DFT results

crystal & measured & method & cell volume per atom [Å³ per atom] \\
\hline
gamma-CsPbI₃ & volume 44.39 Å³/atom (293 K, diffraction) & revTPSS & 49.2 \\